First-principles data

* monoclinic Ba₃Si₂As₄ [No. 15]: r²SCAN+rVV10 (remark: without LO-TO splitting) maximum zone-center phonon frequency (no LO-TO splitting) 447 cm⁻¹
* monoclinic TlSb₃S₅ [No. 14]: r²SCAN+rVV10 (remark: without LO-TO splitting) maximum zone-center phonon frequency (no LO-TO splitting) 339 cm⁻¹
* tetragonal ordered PdIn₀.₅Ga₀.₅ [No. 123]: DFT-r2SCAN (remark: without LO-TO splitting) maximum zone-center phonon frequency (no LO-TO splitting) 175 cm⁻¹
* triclinic NbMnF₆ [No. 2]: r²SCAN+U (remark: without LO-TO splitting) maximum zone-center phonon frequency (no LO-TO splitting) 626 cm⁻¹
* monoclinic In₂YSbTe₆ [No. 6], constrained to the BiIn₂SbTe₆ lattice: r²SCAN+rVV10 (remark: without LO-TO splitting) maximum zone-center phonon frequency (no LO-TO splitting) 184 cm⁻¹
* trigonal Ba₂SH₂ [No. 164]: DFT-r2SCAN (remark: without LO-TO splitting) maximum zone-center phonon frequency (no LO-TO splitting) 756 cm⁻¹
* Cr3Si-type Nb₃Sb: DFT-r2SCAN (remark: without LO-TO splitting) maximum zone-center phonon frequency (no LO-TO splitting) 241 cm⁻¹ [lab value: highest zone-centre phonon 257 cm⁻¹ (single crystal, 283 K, Raman scattering)]
* monoclinic Sn₂P₂Se₆ [No. 14]: r²SCAN+rVV10 (remark: without LO-TO splitting) maximum zone-center phonon frequency (no LO-TO splitting) 474 cm⁻¹
* tetragonal Ni₂BaP₂ [No. 139], +1.2% isotropic strain within the (001) plane: HSE12 (remark: without LO-TO splitting) maximum zone-center phonon frequency (no LO-TO splitting) 338 cm⁻¹
* rhombohedral GaIn₃ScN₅ [No. 160]: DFT-PBEsol (remark: without LO-TO splitting) maximum zone-center phonon frequency (no LO-TO splitting) 653 cm⁻¹
* rhombohedral Y₂N [No. 166]: DFT-PBEsol (remark: without LO-TO splitting) maximum zone-center phonon frequency (no LO-TO splitting) 389 cm⁻¹
* orthorhombic LiClO₄ [No. 62]: DFT-r2SCAN (remark: has imaginary modes; without LO-TO splitting) maximum zone-center phonon frequency (no LO-TO splitting) 1202 cm⁻¹
* hexagonal La₂O₂S, (0001)-plane biaxial strain: +4.5%, cell clamped out of plane: DFT-r2SCAN (remark: without LO-TO splitting) maximum zone-center phonon frequency (no LO-TO splitting) 416 cm⁻¹
* ScY4N5 [I4/m]: PET-MAD-S 1.6 (machine-learned potential) (remark: without LO-TO splitting) maximum zone-center phonon frequency (no LO-TO splitting) 496 cm⁻¹
* In3PAs2 [Cmc21]: PET-OMat-S (machine-learned potential) (remark: without LO-TO splitting) maximum zone-center phonon frequency (no LO-TO splitting) 299 cm⁻¹
* monoclinic Cs₂NaCoC₆N₆ [No. 14]: DFT-r2SCAN (remark: without LO-TO splitting) maximum zone-center phonon frequency (no LO-TO splitting) 2215 cm⁻¹
* Nb3Mo [Cmcm]: DFT-PBEsol (remark: without LO-TO splitting) maximum zone-center phonon frequency (no LO-TO splitting) 248 cm⁻¹
* rhombohedral PdSrF₆ [No. 148]: DFT-PBEsol (remark: without LO-TO splitting) maximum zone-center phonon frequency (no LO-TO splitting) 582 cm⁻¹
* tetragonal Ir₄MnCe₂As₃ [No. 115]: DFT-PBEsol (remark: not the ground state; without LO-TO splitting) maximum zone-center phonon frequency (no LO-TO splitting) 308 cm⁻¹
* monoclinic Sr₂GeO₄ [No. 11]: DFT-r2SCAN (remark: without LO-TO splitting) maximum zone-center phonon frequency (no LO-TO splitting) 748 cm⁻¹
* Pd2AuSn [Fm-3m]: DFT-PBEsol (remark: without LO-TO splitting) maximum zone-center phonon frequency (no LO-TO splitting) 162 cm⁻¹
* tetragonal SnCd₃Te₄ [No. 121]: DFT-PBEsol (remark: without LO-TO splitting) maximum zone-center phonon frequency (no LO-TO splitting) 145 cm⁻¹
* rhombohedral AlIn₄PSb₄ [No. 160]: DFT-r2SCAN (remark: without LO-TO splitting) maximum zone-center phonon frequency (no LO-TO splitting) 317 cm⁻¹
* cubic TaK₃S₄ [No. 217]: DFT-r2SCAN (remark: without LO-TO splitting) maximum zone-center phonon frequency (no LO-TO splitting) 425 cm⁻¹
* InVSbO6 [C2/c]: r²SCAN+U (remark: without LO-TO splitting) maximum zone-center phonon frequency (no LO-TO splitting) 730 cm⁻¹
* triclinic VLa₂LiO₆ [No. 2]: DFT-r2SCAN (remark: without LO-TO splitting) maximum zone-center phonon frequency (no LO-TO splitting) 882 cm⁻¹
* ZnMnSn2O6 [R3]: r²SCAN+U (remark: without LO-TO splitting) maximum zone-center phonon frequency (no LO-TO splitting) 624 cm⁻¹
* chalcopyrite CuBS₂, +1% axial strain in the [110] direction: DFT-r2SCAN (remark: without LO-TO splitting) maximum zone-center phonon frequency (no LO-TO splitting) 655 cm⁻¹
* In4ZrTe4 [P-1]: DFT-PBEsol (remark: without LO-TO splitting) maximum zone-center phonon frequency (no LO-TO splitting) 171 cm⁻¹
* orthorhombic RhIr₃Mn₂Ta₂ [No. 69]: HSE12 (remark: without LO-TO splitting) maximum zone-center phonon frequency (no LO-TO splitting) 260 cm⁻¹
* rhombohedral ZnNa₃F₆ [No. 146]: DFT-PBEsol (remark: without LO-TO splitting) maximum zone-center phonon frequency (no LO-TO splitting) 436 cm⁻¹
* tetragonal SnHg₂GeAs₄ [No. 121]: DFT-PBEsol (remark: without LO-TO splitting) maximum zone-center phonon frequency (no LO-TO splitting) 248 cm⁻¹